How well do first-principles methods describe rock-salt CaS (Fm-3m)?

### Band gap
| source | value | notes |
|---|---|---|
| GW (G0W0 from r²SCAN) | 4.42 eV | calculated |
| PBEsol | 2.16 eV | calculated |
| r²SCANh+D4+SOC | 3.43 eV | calculated |
| revTPSS | 2.45 eV | calculated |
| r²SCAN-L | 2.66 eV | calculated |
| GW (G0W0 from PBE) | 4.10 eV | calculated |
| AM05 | 2.23 eV | calculated |
| PBE0 | 4.16 eV | calculated |
| GW (G0W0 from LDA) | 4.21 eV | calculated |
| GW (G0W0 from PBEsol) | 3.91 eV | calculated |
| LDA | 2.02 eV | calculated |
| r2SCAN | 2.81 eV | calculated |
| HSE06 | 3.41 eV | calculated |
| BLYP | 2.54 eV | calculated |
| lab | 4.41 eV | - |
| lab | 4.4 eV | - |
| lab | 4.43 eV | - |

### Heat capacity at 300 K
| source | value | notes |
|---|---|---|
| LDA | 46.4 J/(K mol CaS) | calculated |
| PBEsol | 46.8 J/(K mol CaS) | calculated |
| r2SCAN | 46.8 J/(K mol CaS) | calculated |
| PBEsol, quasi-harmonic to first order, at constant pressure, with the electrons' part, if any | 46.8 J/(K mol CaS) | calculated |
| PET-OMAD-S (machine-learned potential) | 46.78 J/(K mol CaS) | calculated |
| PBE | 47.18 J/(K mol CaS) | calculated |
| lab | 11.32 cal/(mol K) | heat capacity, 295 K |
| lab | 47.4 J/(mol K) | heat capacity, single crystal, 298 K |
| lab | 47 J/(mol K) | heat capacity, 298 K |
| lab | 47.442 J/(mol K) | heat capacity, oldhamite, 298 K |

### Direct gap
| source | value | notes |
|---|---|---|
| RPBE | 3.35 eV | calculated |
| PBEsol | 3.00 eV | calculated |
| PBE0@PBE | 5.12 eV | calculated |
| PBE0 | 5.06 eV | calculated |
| GW (G0W0 from PBE) | 5.03 eV | calculated |
| LDA | 2.88 eV | calculated |
| PBE | 3.18 eV | calculated |
| GW (G0W0 from LDA) | 5.01 eV | calculated |
| SCAN | 3.64 eV | calculated |
| revPBE+D3(BJ) | 3.18 eV | calculated |
| GW (G0W0 from r²SCAN) | 5.35 eV | calculated |
| PBE+SOC | 3.14 eV | calculated |
| PBE+D4 | 3.13 eV | calculated |
| HSE06 | 4.32 eV | calculated |
| lab | 5.3 eV | smallest direct gap |
| lab | 5.34 eV | smallest direct gap, NaCl structure, 2 K, at X |
| lab | 5.34 eV | smallest direct gap |

### Cohesive energy
| source | value | notes |
|---|---|---|
| AFQMC on cohesion (with the RPA's size correction) | 4.91 eV/atom | calculated |
| r2SCAN | 4.98 eV/atom | calculated |
| the RPA on formation and cohesion (on r²SCAN's orbitals) | 4.6 eV/atom | calculated |
| diffusion Monte Carlo on cohesion (with LDA's fixed nodes) | 4.84 eV/atom | calculated |
| PBE | 4.65 eV/atom | calculated |
| RPA, on the r²SCAN structure | 4.6 eV/atom | calculated |
| AFQMC, on the r²SCAN structure | 4.91 eV/atom | calculated |
| r²SCAN+rVV10 | 5.13 eV/atom | calculated |
| diffusion Monte Carlo, on the r²SCAN structure | 4.8 eV/atom | calculated |
| lab | 4.85 eV per atom | rock-salt |
| lab | 222 kcal/mol, or 4.81 eV per atom | - |

### Entropy at 300 K
| source | value | notes |
|---|---|---|
| LDA | 53.82 J/(K mol CaS) | calculated |
| PET-OMAD-S (machine-learned potential) | 56.74 J/(K mol CaS) | calculated |
| PBEsol | 55.7 J/(K mol CaS) | calculated |
| PBE | 57.48 J/(K mol CaS) | calculated |
| lab | 56.5 J/(mol K) | standard entropy, B1, 298 K |
| lab | 56.5 J/(mol K) | standard entropy, 298.15 K, evaluated compilation |
| lab | 56.48 J/(mol K) | standard entropy, 298 K |

### Thermal expansion at 300 K
| source | value | notes |
|---|---|---|
| PBEsol | 13.43 10⁻⁶/K | calculated |
| PET-OMAD-S (machine-learned potential) | 12.2 10⁻⁶/K | calculated |
| LDA | 12.4 10⁻⁶/K | calculated |
| r2SCAN | 13.2 10⁻⁶/K | calculated |
| PBE | 14.51 10⁻⁶/K | calculated |
| PBEsol, quasi-harmonic to first order | 13.7 10⁻⁶/K | calculated |
| lab | 17 10⁻⁶/K | rock salt, 298 K |
| lab | 13.4 10⁻⁶/K | 295 to 723.15 K, high-temperature X-ray powder diffraction |
| lab | 14.7 10⁻⁶/K | 273 to 1123 K |

### Lattice constant a
| source | value | notes |
|---|---|---|
| PBE | 5.716 Å | calculated |
| PBE0 | 5.696 Å | calculated |
| r²SCAN+D3 | 5.661 Å | calculated |
| r2SCAN | 5.704 Å | calculated |
| optB86b-vdW | 5.656 Å | calculated |
| vdW-DF2 | 5.777 Å | calculated |
| PBEsol | 5.639 Å | calculated |
| AM05 | 5.65 Å | calculated |
| LDA | 5.564 Å | calculated |
| revPBE | 5.768 Å | calculated |
| HSE06 | 5.696 Å | calculated |
| RPBE | 5.787 Å | calculated |
| SCAN | 5.683 Å | calculated |
| revTPSS | 5.695 Å | calculated |
| lab | 5.697 Å | - |
| lab | 5.689 Å | rock salt, 298 K, X-ray diffraction |